P-gold monobromide was studied in rev-vdW-DF2, where its D_calc equals 8.30 g cm⁻³ and its energy above the lowest-energy combination of other phases equals 15 meV atom⁻¹. When AuBr (phase not stated) is measured, the density is 7.9 g/cm³.
Within DFT (LDA), TiAgAl₂ [#123] is found to have a formation enthalpy of -0.35 eV/atom.
Within DFT (LDA), C15 TaV₂ is found to have a mean atomic volume of 14.3 Å³ per atom. Experiment gives TaV2 (Fd-3m) a volume of 15.29 Å³/atom (diffraction).
zinc-blende tantalum mononitride was studied in DFT-PBE, where its theoretical energy band gap equals 0.00 eV. As measured, TaN (ε, hexagonal B35) has a band gap of 0 eV (a metal, no gap).
BaMgSe₂ [#36] was studied in hybrid DFT (HSE06), where its theoretical energy band gap equals 3.14 eV.
BiGeTe3 [R-3] was studied in r²SCAN+D4, where its D_calc equals 6.41 g cm⁻³ and its energy above the lowest-energy combination of other phases equals -41 meV atom⁻¹.
Within DFT (r2SCAN), Mg8Si3Ge [Pm-3m] is found to have a hole effective mass (harmonic mean over directions) of 0.240 m_e and a mixing energy relative to Mg₂Si and Mg₂Ge in the Fm-3m structure of -0.009 meV atom⁻¹.
GeIrO4 [P-421m] was studied in r²SCANh, where its formation enthalpy equals -1.36 eV/atom.
Within derived from G₀W₀@HSE06, K₂VO(O₂)₂F [#62] (start: HSE06) is found to have a ΔE_g (G₀W₀ − HSE06) of 2.12 eV.
Within PBEsol, at 300 K with vibrations, Zr₅CSb₃ [#193] is found to have a finite-temperature volume V at 300 K (DFT-PBEsol, vibrations included) of 19.53 Å³ per atom.
K₂NiF₅ [#55] was studied in r²SCAN+U, where its mean atomic volume equals 14.6 Å³ per atom.
Within r²SCAN+rVV10, BeAlF₅ [#15] is found to have a net magnetization of 0.00 Bohr magnetons per atom.
Within hybrid DFT (HSE06), PrNdN₂ [#166] (remark: 4f levels left out) is found to have a theoretical direct band gap of 0.58 eV.
Within G₀W₀@r²SCAN, Sc₂(SO₃)(SO₄)₂ [#2] is found to have a theoretical E_g,dir − E_g (G0W0, no excitonic effects) of 0.03 eV.
Within DFT (r2SCAN), MgAs₂O₆ [#162] is found to have a static relative permittivity of 9.9.
sodium lanthanum sulfide [#166] was studied in r²SCAN+rVV10, where its D_calc equals 3.67 g cm⁻³ and its cohesive energy (E_coh) equals 4.99 eV/atom.
Within VASP (PBE+U), the Sr–O pair in GaN is found to have a defect energy level relative to the valence band maximum of 0.5334 eV, a decimal logarithm of the coefficient of hole capture of -6.50 cm³/s and a radiative electron-capture coefficient C_n of 1.16 10⁻¹³ cm³/s.
Within a learned potential, Reuss's bound at 300 K, on a structure that the potential relaxed and DFT didn't, LaPt₃P [#129] is found to have a Reuss bulk modulus at 300 K from a machine-learning interatomic potential of 166.6 GPa.
ScIrAs [#62] was studied in DFT (r2SCAN), where its net magnetization equals 0.00 Bohr magnetons per atom.
silicon diselenide [#154] was studied in DFT-PBEsol, where its lowest Γ-point phonon frequency excluding acoustic modes (imaginary reported as negative) equals 32.51 cm^-1.
Within DFT (r2SCAN), TaSiC₂ [#115] is found to have a N(E) within ~0.2 eV of E_F of 0.504 states/eV per atom, a mean Fermi speed of 4.204 10⁵ m/s, a Voigt–Reuss–Hill shear modulus of 69.57 GPa, a VRH-averaged elastic modulus E of 187.5 GPa, an elastic stiffness coefficient c11 of 368.0 GPa and an elastic stiffness coefficient c12 of 93.88 GPa.
Within DFT (r2SCAN), LiAu₂Zn [#225] is found to have a D_calc of 12.81 g cm⁻³, a cohesive energy (E_coh) of 2.90 eV/atom and a Fermi-level density of states of 0.25 per eV per atom.
Within r²SCAN+U, K2MnCrO4 [I-4] is found to have a formation enthalpy of -1.99 eV/atom.
TlBiTe2 [R-3m] was studied in DFT-PBEsol, where its D_calc equals 8.219 g cm⁻³, its mean nearest-neighbour (NN) spacing equals 3.189 Å, its lattice constant a equals 4.501 Å, its unit-cell edge length c equals 23.10 Å and its mean distance between the tellurium site and the 6 closest atoms equals 3.236 Å. In the lab, TlBiTe2 (R-3m) shows a density of 8.06 g/cm³ (rhombohedral, experimental density) and a = 4.526, c = 23.12 Å (X-ray diffraction).